DFT results

The (100) surface of Ni4Au2Sn7 (space group C2/m) (19.7 Å film) was studied in WC, where its density of states within about 0.2 eV of the Fermi level equals 0.458 states/eV per atom.
Within r²SCAN, AlMg5Sc2 (space group Amm2, #38) is found to have a colour CIELAB (L*) of 82, a colour CIELAB (a*) of 0.00, a colour CIELAB (b*) of 6 and a colour CIELAB (C*) of 6.
cadmium diarsenide (space group I4122, #98) was studied in HSEsol, where its volume equals 24.4 Å³/atom.
BaAg2GeSe3S (space group P1) was studied in r²SCAN+rVV10, where its mean phonon frequency (Ag) equals 72 cm-1, its mean phonon frequency (Ba) equals 80 cm-1, its mean phonon frequency (Ge) equals 205 cm-1, its mean phonon frequency (Se) equals 139 cm-1 and its mean phonon frequency (S) equals 226 cm-1.
FeSeO4F (space group C2/c, #15) was studied in r²SCAN+U, where its elastic constant (C46) equals -0.2 GPa.
Within r²SCAN, Cr3Ta4 (space group I4/mmm, #139) is found to have a lowest optical phonon at the zone centre (negative if imaginary) of 33.90 cm⁻¹.
Within r²SCAN, Nb3V8W (space group P3m1) is found to have a unscreened plasma energy of free electrons of 2.90 eV, a least unscreened plasma energy over polarisations of 2.11 eV, a lowest plasmon of 10.13 eV, a sunlight absorbed by an opaque piece of 37 %, a daylight through a 10 nm film of 11 % and a width of hyperbolic range of 0.00 eV.
Zn4AuBa2Ge3 (space group P-4m2, #115) was studied in r²SCAN, where its bulk modulus equals 62 GPa.
Within r²SCAN, CuPdRu2Sc4 (space group R-3m, #166) is found to have an elastic constant (C11) of 203 GPa, an elastic constant (C12) of 99.2 GPa, an elastic constant (C13) of 94.4 GPa, an elastic constant (C33) of 208 GPa, an elastic constant (C44) of 48.0 GPa and an elastic constant (C14) of -7.1 GPa.
cadmium telluride (-1.6% uniaxial strain along [110]) was studied in PBEsol+D3 (remark: without LO-TO splitting), where its top optical phonon equals 159 cm-1. Experiment gives unstrained CdTe (F-43m) a highest zone-centre phonon of 141 cm⁻¹ (Raman scattering).
Within r²SCAN, CrFe3Ca4O10 (space group P21/c, #14) is found to have a Neel temperature of 334 K, a mean field temperature of 728 K, a Curie Weiss temperature of -698 K, a magnon bandwidth of 95 meV, a fastest magnon speed of 26 km/s and a slowest magnon speed of 10 km/s.
Cu2Pd9Co (space group P4/mmm, #123) was studied in r²SCAN, where its field gradient Vzz (Co) equals -2.88 ×10²¹ V/m², its field gradient's asymmetry (Co) equals 0.00, its quadrupole coupling size (Co) equals 29.2 MHz, its highest NQR line (Co) equals 6.26 MHz and its field gradient Vzz (Cu) equals -0.01 ×10²¹ V/m².
Zr5Fe4Ag (space group P4/mmm) was studied in r²SCAN, where its mean Bader basin volume (Zr) equals 14.9 Å³, its mean Bader basin volume (Fe) equals 18.2 Å³ and its mean Bader basin volume (Ag) equals 23.4 Å³.
SrCuPdF6 (space group P312) was studied in r²SCAN, where its electron density of states mass equals 15 m_e, its effective density of conduction states at 300 K equals 1.4e+21 per cm³, its distance to the next conduction band of its spin equals 0.57 eV, its hole density of states mass equals 27 m_e, its effective density of valence states at 300 K equals 3.6e+21 per cm³ and its distance to the next valence band of its spin equals 0.50 eV.
The (113) surface of Pd6Ag3Ge (space group P21/m) was studied in r²SCAN, where its work function equals 4.76 eV.
BaSiO3 (space group C2/c) (at 300 K) was studied in r²SCAN, where its lattice thermal conductivity equals 2.7 W/(m K), its isotopically pure lattice thermal conductivity equals 2.7 W/(m K), its lattice thermal conductivity in 100 nm grains equals 1.8 W/(m K), its lattice thermal diffusivity equals 1.6 mm²/s, its isochoric heat capacity equals 1.72 MJ/(m³ K) and its heat capacity weighted anharmonic linewidth percent of frequency equals 2.1.